monoclinic Y-Fe-Al compound Y4Fe4Al (No. 12) by DFT-r2SCAN → d ln M/d ln V 0.96, K 66.5 GPa
orthorhombic Bi2MgO5 (bismuth magnesium oxide) (No. 61) by r²SCAN+rVV10 → cell volume per atom 13.5 Å3/atom
orthorhombic GeS2Tl (No. 62), S-site vacancy, Wyckoff 4c, x = 0.01, y = 0.25, z = 0.92, in the chemical potential limit that most favors the defect by r²SCAN+rVV10 with HSE06 band edges (remark: further charges may be stable; From another starting structure this defect rearranged the whole cell, so a lower form exists, its energies are upper limits, and its levels may be wrong) → formation energy with the Fermi level at midgap 0.53 eV
ZnSe(001) contacted by Hf2Si by DFT-r2SCAN → interfacial energy σ 0.09 J/m^2
InAl3Sb4 (P-43m), Sb on Al's site by DFT-HSE06 → (+1/+2) level relative to the valence band maximum 0.51 eV, (+1/+2) level's depth below the conduction band minimum 0.99 eV, (0/+1) level relative to the valence band maximum 0.88 eV, (0/+1) level's depth below the conduction band minimum 0.62 eV
Ce3Ga4Cl (I4/mcm) by DFT-r2SCAN → electric field gradient Vzz at Ga 3.96 ×10²¹ V/m², (Vxx − Vyy)/Vzz at the Ga site 0.36, magnitude of the Ga quadrupole coupling constant 16.4 MHz, highest-frequency Ga NQR line 8.35 MHz, electric field gradient Vzz at Cl -1.38 ×10²¹ V/m², (Vxx − Vyy)/Vzz at the Cl site 0.06
orthorhombic MgMnVS4 (magnesium manganese vanadium sulfide) (No. 44) by DFT-r2SCAN → d ln M/d ln V 0.33, K 78.5 GPa
trigonal LiBF4 (lithium tetrafluoroborate) (No. 152) by DFT-HSE06 → computed band gap Eg 10.85 eV
Zr8Co2Zn (C2/m) by DFT-r2SCAN → Zr 4d projected DOS at the Fermi level (states/eV per Zr atom) 0.50, Co 3d projected DOS at the Fermi level (states/eV per Co atom) 0.38, Zn 3d projected DOS at the Fermi level (states/eV per Zn atom) 0.013
monoclinic K4U3PuO12 (potassium uranium plutonium oxide) (No. 12) by r²SCAN+U → total magnetic moment per atom 0.00 μ_B/atom
orthorhombic ReFeP (rhenium iron phosphide) (No. 62) by DFT-r2SCAN → electric field gradient Vzz at P 3.70 ×10²¹ V/m², (Vxx − Vyy)/Vzz at the P site 0.15
rhombohedral Na2LiIrCl6 (sodium lithium iridium chloride) (No. 146) by DFT-HSE06 → computed max. energy gap near EF 3.918 eV, computed E_gap (HOMO-LUMO) 3.918 eV
tetragonal Pt-Pb-Bi compound PtPb3Bi(100) (No. 136), outermost layer Bi, subsurface Pb by r²SCAN+rVV10 → γ_surf 0.52 J/m^2
triclinic Ga2MnS3Se (No. 1) by DFT-r2SCAN → F_vib(50 K) 38 meV per atom, F_vib(100 K) 34 meV per atom, F_vib(200 K) 17 meV per atom, F_vib(600 K) -134 meV per atom, F_vib(1000 K) -357 meV per atom
tetragonal Y5ZnTe4 (yttrium zinc telluride) (No. 87) by r²SCAN+rVV10 → ρ × λ (worst axis) 44.5 ×10⁻¹⁶ Ω m²
CaAuP (Cmcm) by DFT-r2SCAN → cell volume per atom 20.8 Å3/atom; vs experiment: CaAuP (P63/mmc): volume 20.47 Å³/atom (diffraction)
monoclinic HfS6Te2 (No. 12) by r²SCAN+rVV10 → monolayer IP 6.10 eV, monolayer electron affinity χ 4.89 eV, geometric thickness of one layer (without vdW radii) 3.06 Å, relaxation strain of the exfoliated layer 0.0 %, interlayer d-spacing of the bulk 5.96 Å, closest interlayer contact distance 3.63 Å
triclinic Cd2V2O7 (cadmium pyrovanadate) (No. 2) by DFT-r2SCAN → E above hull 6 meV per atom, cohesive energy (E_coh) 5.02 eV per atom, volumetric mass density 5.17 g/cm^3
orthorhombic BaV2O6 (barium metavanadate) (No. 21) by r²SCAN+rVV10 → volumetric mass density 3.99 g/cm^3, decomposition energy (negative if stable) -9 meV per atom, cohesive energy (E_coh) 6.09 eV per atom
tetragonal Ti-Cr compound Ti2Cr (No. 139) by DFT-PBEsol → formation energy 0.05 eV per atom
rhombohedral Sc-Mg-Hf compound Sc4MgHf2 (No. 166) by DFT-r2SCAN → elastic shear modulus 41.4 GPa, modulus of elasticity in tension 103 GPa, Poisson's ratio 0.24, volumetric mass density 5.59 g/cm^3, K 65.2 GPa, elastic anisotropy (universal index) 0.18
monoclinic C6H10N18O4 (No. 14) by r²SCAN+rVV10 → mean Bader charge on carbon atoms 1.00 e, mean Bader charge on hydrogen atoms 0.49 e, mean Bader charge on oxygen atoms -0.47 e, mean Bader charge on nitrogen atoms -0.50 e
Ti3Sb2(PO4)6 (R3) by DFT-r2SCAN → computed band gap Eg 2.77 eV
monoclinic Y2ZnO4 (yttrium zinc oxide) (No. 12), (311) surface plane, outermost layer 2 Y, subsurface ZnO4 by DFT-r2SCAN → occupied surface-state energy relative to the VBM 0.11 eV, tensile surface stress τ averaged over in-plane directions 0.5 N/m
Ba2CuZn3Sn4 (P-4m2), 119Sn Mössbauer spectrum by DFT-r2SCAN → average isomer shift relative to CaSnO3 or SnO2 2.07 mm/s
rhombohedral HSeTeV (No. 160) by r²SCAN + SOC → r2SCAN-calculated gap including spin-orbit effects 0.78 eV
trigonal Nb-Fe-Al compound Nb3Fe8Al (No. 156) by DFT-r2SCAN → elastic shear modulus 86.5 GPa, modulus of elasticity in tension 220 GPa, Poisson's ratio 0.27, volumetric mass density 7.79 g/cm^3, K 162 GPa, elastic anisotropy (universal index) 0.14
PaCu2Sn (P63/mmc) by DFT-r2SCAN → L* (CIELAB colour) 75, CIE a* 4, yellowness (b*) 2, C* 5
Th6RuTe2 (P-62m) by r²SCAN+rVV10 → electric field gradient Vzz at Ru 9.04 ×10²¹ V/m², (Vxx − Vyy)/Vzz at the Ru site 0.00, magnitude of the Ru quadrupole coupling constant 101 MHz, highest-frequency Ru NQR line 30.2 MHz, electric field gradient Vzz at Te -7.39 ×10²¹ V/m², (Vxx − Vyy)/Vzz at the Te site 0.00
C7H16N2O4 (P21) by r²SCAN+rVV10 → mean Bader basin volume V_Bader of C 7.1 Å³, mean Bader basin volume V_Bader of H 5.1 Å³, mean Bader basin volume V_Bader of O 17.5 Å³, mean Bader basin volume V_Bader of N 12.9 Å³
monoclinic O9Te2V2 (No. 14), vanadium-site Mo, crystallographic site 4e, x/a = -0.0, y/b = 0.25, z/c = 0.04 by DFT-HSE06 (remark: further charges may be stable) → (0/+1) level relative to the valence band maximum 2.04 eV, (0/+1) level's depth below the conduction band minimum 1.19 eV
tetragonal La2MoO6 (lanthanum molybdenum oxide) (No. 142) by DFT-r2SCAN → Fröhlich α (electrons) 5.88, dimensionless Fröhlich hole–phonon coupling constant 5.54, mean polar LO phonon energy 55 meV